Calculated properties

At the r2SCAN+rVV10 level, K2HfBr2Cl4 (space group C2/m) shows a potassium electric field gradient (V_zz) of 0.32 ×10²¹ V/m², an EFG asymmetry parameter η at the K site of 0.83, a size of the K NMR quadrupolar coupling C_Q of 0.467 MHz, a maximum potassium nuclear quadrupole resonance (NQR) frequency of 0.259 MHz, a hafnium electric field gradient (V_zz) of 9.77 ×10²¹ V/m² and an EFG asymmetry parameter η at the Hf site of 0.19.
According to r2SCAN+U+rVV10, LaCu2MnFeTc3O12 (space group P1) has a computed band gap of 0.65 eV.
According to r²SCAN, Pa2Os3Si (space group R-3m) has a cell volume per atom of 17.4 Å³ per atom.
At the r2SCAN with HSE06 band edges level, Ce on Hf's site in HfO2 (space group Pca21) (remark: further charges may be stable) shows an acceptor level (0/-) above E_v of 3.68 eV and an acceptor level (0/-) below E_c of 2.40 eV.
At the Boltzmann equation in r2SCAN level, Lu3AlO6 (space group R-3) shows a relative coherence contribution to the lattice thermal conductivity at 300 K (BTE, r2SCAN) of 3.56 %, a r2SCAN Boltzmann-transport lattice thermal conductivity anisotropy (highest/lowest direction) at 300 K of 1.13, a lowest directional κ_L at 300 K (r2SCAN) of 10.6 W m⁻¹ K⁻¹, an average phonon linewidth-to-frequency ratio at 300 K from the Boltzmann transport equation with r2SCAN of 1.49 % and a lattice thermal conductivity (κ_xx + κ_yy + κ_zz)/3 at 300 K (r2SCAN, BTE) of 11.50 W m⁻¹ K⁻¹.
Experiment gives undoped BiNbO4 (P-1) a band gap of 3.36 eV (powder, diffuse reflectance). According to HSE06, In substituting for Bi (7-fold site) in BiNbO4 (space group P-1) (1 in 4) has a computed widest DOS gap near the Fermi level E_F of 3.872 eV and a computed gap between the highest occupied and lowest unoccupied levels of 3.872 eV.
At the r2SCAN+rVV10 level, Y3BBi (space group Pm-3m) shows a real part of the relative permittivity at 633 nm of 1.0 and an Im(ε) at 633 nm of 15.
At the r2SCAN+rVV10 level, beta-HfNBr (space group R-3m) (at 300 K) shows a cubic anharmonic force as a percentage of the harmonic force at classical thermal displacements of 13, a percentage contribution of four-phonon processes to the scattering of heat-carrying phonons of 8 and a percentage contribution of tunneling to thermal conductivity of 0.00.
At the r²SCAN level, ThSi2-type BaGe2 shows an imaginary part of the dielectric constant due to interband transitions at 3 eV of 12 and an imaginary part of the dielectric constant due to interband transitions at 5 eV of 7.4.
At the GGA-PBEsol level, VPt2Ag (space group P4/mmm) shows a minimum optical phonon frequency ω_min at the Γ point (imaginary modes negative) of 85.64 cm^-1.
At the r²SCAN level, PtSiS (space group Pca21) shows a high-frequency dielectric constant of 13.6, an ε_ionic of 4.23, an optical index n of 3.68, a birefringence of 0.011, a reflectivity below the band gap of 0.328 and an electronic polarizability of 9.45 Å³ per formula unit.
At the r2SCAN with HSE06 band edges level, the point defect V(Zn) in cation-ordered wurtzite Zn3WN4 (crystallographic site 2a located at 0, 0.17, 0) (remark: further charges may be stable) shows an unpaired electron count at charge -1 of 1 and an unpaired electron count at charge -2 of 0.00.